monoclinic FeTe₂ (C2/m)
functional: HSE06
calculated bandgap energy: 0.00 eV
expt.: FeTe2 (Pnnm): band gap = 0.92 eV (thermal gap)

anatase TiO2 (I41/amd), +1.5% shear strain between [001] and [100]
functional: HSE06
calculated bandgap energy: 3.61 eV
expt.: unstrained TiO2 (anatase, I41/amd): band gap = 3.2 eV

tetragonal Sn₂Hf₃ (P4/mbm)
functional: HSE06
calculated bandgap energy: 0.00 eV

tetragonal ordered Nb₀.₈Ta₀.₂C (I4/m), on the lattice of Hf4TaC5
functional: AM05
calculated bandgap energy: 0.00 eV

ordered Hf₀.₅Zr₀.₅O₂ (Pmn2₁), +3% uniaxial strain along [100]
functional: DD-r²SCANH
calculated bandgap energy: 5.47 eV

orthorhombic S (Pbcn)
functional: DD-r²SCANH
calculated bandgap energy: 4.02 eV
expt.: S (Fddd): band gap = 2.5 eV

monoclinic BiTlF₄ (P2₁/m)
functional: HSE06
calculated bandgap energy: 4.75 eV

monoclinic Sn₂Cr₃Se₈ (C2/m)
functional: HSE06
calculated bandgap energy: 0.00 eV

orthorhombic PuHgCsS₃ (Cmcm)
functional: HSE06
calculated bandgap energy: 2.06 eV

rhombohedral UPm₃K₃S₈ (R3̄m)
functional: HSE06
remark: 4f levels left out
calculated bandgap energy: 2.64 eV

monoclinic ordered NiSe₁.₅S₀.₅ (C2/m)
functional: r²SCAN+D3(BJ)
calculated bandgap energy: 0.00 eV

MgS (F-43m)
functional: MS2
calculated bandgap energy: 4.18 eV

trigonal RhLaPoO₆ (P312)
functional: revTPSS
calculated bandgap energy: 0.99 eV

alpha-AgSbS₂ (C2/c)
functional: HSE06
calculated bandgap energy: 2.12 eV
expt.: band gap = 1.7 eV (miargyrite)

tetragonal ordered AlP₀.₇₅As₀.₂₅ (P4̄m2), -1% biaxial strain in the (001) plane
functional: HSE06
calculated bandgap energy: 1.99 eV

rhombohedral Rb₂PoTe₃O₁₂ (R3̄m)
functional: HSE06
calculated bandgap energy: 3.11 eV

orthorhombic Pb₃BaS₄ (Cmmm), +1.6% uniaxial strain along [010]
functional: DSH
calculated bandgap energy: 1.51 eV

rocksalt ZnO (Fm3̄m)
functional: HSE06
calculated bandgap energy: 2.74 eV
expt.: ZnO (wurtzite, P63mc): band gap = 3.2 eV

Ca8Pd7ThF48 (R-3)
functional: HSE06
calculated bandgap energy: 4.45 eV

monoclinic ZrPb₃Na₂S₆ (C2/m)
functional: r²SCAN
calculated bandgap energy: 1.59 eV

AuAlS2 (R-3m)
functional: r²SCAN+rVV10
calculated bandgap energy: 1.92 eV

orthorhombic Ni₂S (Cmc2₁)
functional: HSE06
calculated bandgap energy: 0.00 eV

hcp Ar
functional: HSE06+D3
calculated bandgap energy: 10.19 eV
expt.: Ar (solid): band gap = 14.2 eV (direct)

brannerite-type V₂MgO₆
functional: r²SCAN0
calculated bandgap energy: 5.41 eV

tetragonal MnPaC₂ (P4/nmm)
functional: PBEsol
calculated bandgap energy: 0.00 eV

hexagonal AlGa₂N₂Sb (P6₃mc), at 0.5 GPa
functional: HSE06+D3(BJ)
calculated bandgap energy: 0.00 eV

monoclinic Ti₇Mg₂O₁₅ (P2₁/m)
functional: HSE06
calculated bandgap energy: 0.13 eV

rhombohedral MgLi₃Na₃Br₈ (R3̄m)
functional: HSE06
calculated bandgap energy: 5.69 eV

Y2O2(O2) (C2/m)
functional: HSE06
calculated bandgap energy: 5.74 eV

monoclinic FrSeO₂F (P2₁/m)
functional: HSE06
calculated bandgap energy: 5.06 eV

hexagonal NiZrSi (P6₃mc), on the lattice of ZrPdSi
functional: PBEsol
calculated bandgap energy: 0.00 eV

orthorhombic U₂NaO₂Br₆ (Immm)
functional: HSE06
calculated bandgap energy: 1.41 eV